First-principles data

BiMn2Sn (P-6m2) was studied in r²SCAN, where its volume equals 22.6 Å³ per atom. CoMn3Te4 (I-42m) was studied in r2SCAN+rVV10, where its density equals 5.45 g/cm³, its energy above competing phases equals 74 meV/atom and its cohesive energy equals 3.56 eV/atom. MgS4SeZn4 (R3m) was studied in PBEsol, where its lowest optical phonon at the zone centre (negative if imaginary) equals 38.80 cm⁻¹. In the lab, GaPO4 (P3121) shows a static permittivity of 6.6 (single crystal, along c, 293 K, dielectric measurement at 50 kHz). CrVO4-type GaPO4 (Cmcm) was studied in r²SCAN, where its static permittivity equals 9.9. Within r2SCAN+rVV10, I4Tl2Zn (P21) is found to have a density of 6.02 g/cm³, an energy above competing phases of -4 meV/atom and a cohesive energy of 2.45 eV/atom. Within r2SCAN+rVV10, antiperovskite Mg3NSb is found to have a density of 4.26 g/cm³ and a cohesive energy of 3.39 eV/atom. Within WC, AgRu2W (Fm-3m) is found to have a density of states within about 0.2 eV of the Fermi level of 0.942 states/eV per atom and a mean Fermi velocity of 3.313 10⁵ m/s. fluorite-type AuGa2 was studied in PBEsol, where its logarithmic mean energy of the phonons that couple equals 8.9 meV, its London penetration depth without defects equals 32 nm, its coherence length without defects equals 1407 nm and its product of λ and the phonons' mean square energy equals 89 meV².